Calculations on K3Bi2(AsO4)3 (space group C2/c) with r2SCAN meta-GGA yield a formation energy from the elements of -1.67 eV per atom.
Calculations on KTaO3 (space group #221) with SCAN yield a formation energy from the elements of -2.92 eV per atom. Measurements on it find a formation enthalpy of -1408 kJ/mol (perovskite, powder, calorimetry).
With r2SCAN meta-GGA, we obtain for La2Cu3Ge (space group #69) a Ge 4s orbital occupancy per atom of 1.4, an occupied Ge 4s band centre relative to EF of -8.40 eV, a Ge 4p orbital occupancy per atom of 3.3 and an occupied Ge 4p band centre relative to EF of -2.14 eV.
Calculations on AgCu2TaSe4 (space group P-42m) with r2SCAN+rVV10 yield an E_hull of 0.0 meV per atom, an energy of cohesion of 4.35 eV per atom, a ρ of 6.28 g/cm3 and a formation energy E_f calculated with spin–orbit coupling (SOC) of -0.526 eV per atom.
Calculations on Zr6GaBi2 (space group P-62m) with r2SCAN meta-GGA yield a DOS at EF with SOC of 0.33 per eV per atom.
Calculations on Li4Cr2(HPO4)3(PO4) (space group #1) with r2SCAN+U yield an E_hull of 43 meV per atom and a ρ of 2.92 g/cm3.
With PET-OMAD-S (machine-learned potential), we obtain for Ba6As3P (space group Cm) a shear modulus (VRH average) of 14.76 GPa, a Hill-averaged Young's modulus of 38.41 GPa, a νH of 0.301, a longitudinal acoustic velocity (polycrystalline average) of 3.228 km/s, a transverse sound velocity vt of the polycrystalline aggregate of 1.722 km/s and an elastic Debye temperature θD of 173.4 K.
With HSE06+SOC, we obtain for BeSnAsP (space group Cc) a thermopower of the undoped material at 900 K assuming DOS-proportional scattering of 262 μV/K.
Calculations on a V2AlC(0001)/SrTiO3(110) stack with r2SCAN+rVV10 with HSE06 band edges (remark: this method failed a lab check: a barrier's change between two metals on one substrate) yield a φBn of 0.08 eV and a φBp of 3.25 eV.
With SevenNet-0 (machine-learned potential), we obtain for TiNi2Au (space group #123) a V/N of 13.5 Å^3/atom.
Calculations on Cs(HF)(H2PO4) (space group #61) with r2SCAN meta-GGA yield an electron DOS effective mass of 0.51 mₑ, an effective conduction band density of states (300 K) of 9.1e+18 per cm³, an energy of the next conduction band above the lowest one of 0.59 eV, an effective hole mass of 41 mₑ, a m*_DOS,h of 24 mₑ and a Nv at 300 K of 2.9e+21 per cm³.
With r2SCAN+rVV10, we obtain for TiVMoSe5 (space group P21/m) a max. atomic moment of 2.09 μ_B, a saturation magnetization of 0.00 T, an abs((N_↑ − N_↓)/(N_↑ + N_↓)) at EF of 0.00 % and a ferromagnetic stabilization energy relative to the lowest competing magnetic order of -126 meV per magnetic atom.
With HSE06 hybrid DFT, we obtain for Rb2CoMnCl6 (space group R-3m) a maximum absolute local magnetic moment on Mn (atomic-sphere integration) of 4.46 μ_B and a maximum absolute local magnetic moment on Co (atomic-sphere integration) of 2.67 μ_B.
With GGA-PBEsol, we obtain for Mg3Zn2O5 (space group R-3m) a calculated minimum direct band gap of 2.813 eV.
Calculations on the (100) surface of Pb2B2O5 (space group #14) with r2SCAN+rVV10 yield a surface ionization energy of 5.29 eV.
Calculations on a freestanding sheet of SnSeTe (biaxial in-plane strain ε = +1%) with rev-vdW-DF2 yield an elastic strain energy of 1.541 meV per atom and a mean in-plane stress (σxx + σyy)/2 (negative in compression) of 1.057 N/m.